* AlN3ScY (P3m1): DFT-PBEsol Hill shear modulus 122.5 GPa, aggregate Young's modulus Y (VRH) 305.8 GPa, elastic stiffness coefficient c11 372.1 GPa, elastic stiffness coefficient c12 131.3 GPa, elastic stiffness coefficient c13 97.66 GPa
* rhombohedral antimony, at 2 GPa: PET-OMAD-S (machine-learned potential) Hill shear modulus 28.24 GPa, aggregate Young's modulus Y (VRH) 72.09 GPa, elastic stiffness coefficient c11 99.44 GPa, elastic stiffness coefficient c12 34.36 GPa, elastic stiffness coefficient c13 38.94 GPa, elastic stiffness coefficient c33 67.22 GPa; vs measured: Sb (R-3m) at ambient pressure: shear modulus 19 GPa, C11 99.4 GPa (295 K, quoted from Pace et al.), C12 34.5 GPa (single crystal, 295 K), C13 29.2 GPa (single crystal, 295 K); Sb (rhombohedral, R-3m) at ambient pressure: Young's modulus 78 GPa; Sb (trigonal, R-3m) at ambient pressure: C33 42.7 GPa (single crystal, 298 K, adiabatic)
* Ag3Mg4PdSb4 (P-43m): PET-OMAD-S (machine-learned potential) Hill shear modulus 20.68 GPa, aggregate Young's modulus Y (VRH) 56.20 GPa, largest normal-mode wavenumber at the simulation cell's Brillouin-zone center 212.3 1/cm, enthalpy of mixing ΔH_mix from the F-43m end members MgPdSb and MgAgSb -4.768 meV atom⁻¹, Poisson's ratio (Voigt–Reuss–Hill average) 0.359, isotropic aggregate V_P 3.840 km/s
* BrI3Na4 (Pm-3m): DFT-PBEsol Hill shear modulus 9.59 GPa, aggregate Young's modulus Y (VRH) 24.39 GPa, largest normal-mode wavenumber at the simulation cell's Brillouin-zone center 145.4 1/cm, enthalpy of mixing ΔH_mix from the Fm-3m end members NaI and NaBr 14.58 meV atom⁻¹, Poisson's ratio (Voigt–Reuss–Hill average) 0.272, isotropic aggregate V_P 2.893 km/s
* AuGeLi (P6_3/mmc): MACE-MPA-0 (machine-learned potential) Hill shear modulus 23.31 GPa, aggregate Young's modulus Y (VRH) 63.22 GPa, Poisson's ratio (Voigt–Reuss–Hill average) 0.356, isotropic aggregate V_P 3.404 km/s, polycrystalline transverse sound velocity 1.609 km/s, Debye temperature derived from elastic moduli 209.6 K
* theta-TaN (P-6m2): PET-OMAD-S (machine-learned potential) Hill shear modulus 199.5 GPa, aggregate Young's modulus Y (VRH) 494.1 GPa, elastic stiffness coefficient c11 566.5 GPa, elastic stiffness coefficient c12 181.5 GPa, elastic stiffness coefficient c13 161.2 GPa, elastic stiffness coefficient c33 703.1 GPa; vs measured: TaN (hcp): Young's modulus 575.6 GPa
* C2NbTa3 (P3m1): DFT-PBEsol Hill shear modulus 135.6 GPa, aggregate Young's modulus Y (VRH) 347.0 GPa, elastic stiffness coefficient c11 477.1 GPa, elastic stiffness coefficient c12 162.8 GPa, elastic stiffness coefficient c13 144.6 GPa, elastic stiffness coefficient c33 502.2 GPa
* zinc-blende GaSb (F-43m): rev-vdW-DF2 Hill shear modulus 24.96 GPa, aggregate Young's modulus Y (VRH) 63.21 GPa, elastic stiffness coefficient c11 70.84 GPa, elastic stiffness coefficient c12 32.11 GPa, elastic stiffness coefficient c44 29.59 GPa, Poisson's ratio (Voigt–Reuss–Hill average) 0.266; vs measured: shear modulus 34 GPa (polycrystal, 298 K), Young's modulus 76 GPa (cubic, 298 K), C11 88.3 GPa (zincblende, 300 K), C12 40.3 GPa (cubic), C44 43.2 GPa (zinc blende, 300 K), Poisson's ratio 0.248 (isotropic average of measured elastic constants)
* CoCu2Mo (P4mm): MACE-MPA-0 (machine-learned potential) Hill shear modulus 49.55 GPa, aggregate Young's modulus Y (VRH) 133.9 GPa, elastic stiffness coefficient c11 236.1 GPa, elastic stiffness coefficient c12 102.2 GPa, elastic stiffness coefficient c13 130.9 GPa, elastic stiffness coefficient c33 166.1 GPa
* Sn7Si (P-43m): PET-OMAD-S (machine-learned potential) Hill shear modulus 17.56 GPa, aggregate Young's modulus Y (VRH) 46.42 GPa, elastic stiffness coefficient c11 60.18 GPa, elastic stiffness coefficient c12 35.20 GPa, elastic stiffness coefficient c44 22.06 GPa
* InBAs2 (P-4m2): DFT-PBEsol Hill shear modulus 43.03 GPa, aggregate Young's modulus Y (VRH) 110.0 GPa, elastic stiffness coefficient c11 140.2 GPa, elastic stiffness coefficient c12 38.36 GPa, elastic stiffness coefficient c13 58.91 GPa, elastic stiffness coefficient c33 155.0 GPa
* NiRuSi2Ti (I-4m2): PET-OMAD-S (machine-learned potential) Hill shear modulus 61.27 GPa, aggregate Young's modulus Y (VRH) 165.2 GPa, elastic stiffness coefficient c11 221.2 GPa, elastic stiffness coefficient c12 170.1 GPa, elastic stiffness coefficient c13 132.8 GPa, elastic stiffness coefficient c33 325.4 GPa